Computed values

r2SCAN+rVV10 run on La₃CuGeSe₇ (space group No. 173) finished: highest mode slope = 3.6 cm-1/GPa, highest mode Gruneisen parameter = 0.69, least Gruneisen parameter of modes from 50 cm-1 = 0.49, bulk modulus = 58 GPa
DFT-r2SCAN run on beta-In₂S₃ finished: highest mode slope = 8.5 cm-1/GPa, highest mode Gruneisen parameter = 1.33, least Gruneisen parameter of modes from 50 cm-1 = -0.1, bulk modulus = 57 GPa [measured: bulk modulus = 57 GPa (powder, 300 K, synchrotron X-ray diffraction in a diamond anvil cell)]
DFT-r2SCAN run on La₄Al₃O₁₀ (space group No. 139) finished: highest mode slope = 4.9 cm-1/GPa, highest mode Gruneisen parameter = 1.43, least Gruneisen parameter of modes from 50 cm-1 = 0.84, bulk modulus = 195 GPa
r2SCAN+rVV10 run on CaAl2Si2-type BaMg₂As₂ (space group No. 164) finished: highest mode slope = 4.5 cm-1/GPa, highest mode Gruneisen parameter = 0.82, least Gruneisen parameter of modes from 50 cm-1 = 0.82, bulk modulus = 51 GPa
DFT-r2SCAN run on purple plague (AuAl₂) (space group No. 225) finished: highest mode slope = 4.8 cm-1/GPa, highest mode Gruneisen parameter = 2.20, least Gruneisen parameter of modes from 50 cm-1 = 2.1, bulk modulus = 118 GPa
DFT-r2SCAN run on Sc₃GeN (space group No. 127) finished: highest mode slope = 7.5 cm-1/GPa, highest mode Gruneisen parameter = 1.78, least Gruneisen parameter of modes from 50 cm-1 = -0.7, bulk modulus = 120 GPa
DFT-r2SCAN run on Gd3ScO6 (space group Cmc21) finished: highest mode slope = 3.6 cm-1/GPa, highest mode Gruneisen parameter = 0.80, least Gruneisen parameter of modes from 50 cm-1 = 0.6, bulk modulus = 141 GPa
r2SCAN+rVV10 run on ZnIn4P4S (space group R3m) finished: highest mode slope = 5.7 cm-1/GPa, highest mode Gruneisen parameter = 1.11, least Gruneisen parameter of modes from 50 cm-1 = -1.6, bulk modulus = 70 GPa
DFT-r2SCAN run on YNiP (space group No. 194) finished: highest mode slope = 4.5 cm-1/GPa, highest mode Gruneisen parameter = 1.65, least Gruneisen parameter of modes from 50 cm-1 = 0.1, bulk modulus = 128 GPa
DFT-r2SCAN run on MnFe₂Co₃ (space group No. 123) finished: highest mode slope = 2.4 cm-1/GPa, highest mode Gruneisen parameter = 1.49, least Gruneisen parameter of modes from 50 cm-1 = 1.4, bulk modulus = 205 GPa
DFT-r2SCAN run on Pr3Al4Si6 (space group P-3m1) finished: highest mode slope = 6.4 cm-1/GPa, highest mode Gruneisen parameter = 1.35, least Gruneisen parameter of modes from 50 cm-1 = 0.53, bulk modulus = 81 GPa
DFT-r2SCAN run on Mo₃S₄ (space group No. 2) finished: highest mode slope = 3.3 cm-1/GPa, highest mode Gruneisen parameter = 0.96, least Gruneisen parameter of modes from 50 cm-1 = -1.1, bulk modulus = 125 GPa